When dreyerite (bismuth orthovanadate) is calculated with PBE+U, the isotropic shear modulus is 35.6 GPa, the isotropic Young's modulus is 96.1 GPa, the isotropic Poisson's ratio is 0.352, the elastic constant C11 is 173 GPa, the elastic constant C12 is 39.6 GPa and the elastic constant C13 is 81.7 GPa. When BeTe [F-43m] is calculated with HSE06, the isotropic shear modulus is 43.7 GPa, the isotropic Young's modulus is 106 GPa, the isotropic Poisson's ratio is 0.208, the elastic constant C11 is 104 GPa, the elastic constant C12 is 38.5 GPa and the elastic constant C13 is 38.5 GPa. In experiments on BeTe (F-43m), the C11 is 89 GPa (film, Raman frequencies of folded acoustic phonons). We ran LAK on tetragonal yttrium nickel borocarbide [I4/mmm] and found that its isotropic shear modulus is 82.2 GPa, its isotropic Young's modulus is 214 GPa, its isotropic Poisson's ratio is 0.302, its elastic constant C11 is 280 GPa, its elastic constant C12 is 139 GPa and its elastic constant C13 is 127 GPa. When it is measured, the C11 is 294 GPa (300 K, ultrasound), the C12 is 145 GPa (single crystal, 300 K, ultrasonic time of flight) and the C13 is 125 GPa (300 K, ultrasound). We ran vdW-DF-cx on LaRu4P12 [Im-3] and found that its isotropic shear modulus is 104 GPa, its isotropic Young's modulus is 260 GPa, its isotropic Poisson's ratio is 0.251, its elastic constant C11 is 311 GPa, its elastic constant C12 is 106 GPa and its elastic constant C13 is 106 GPa.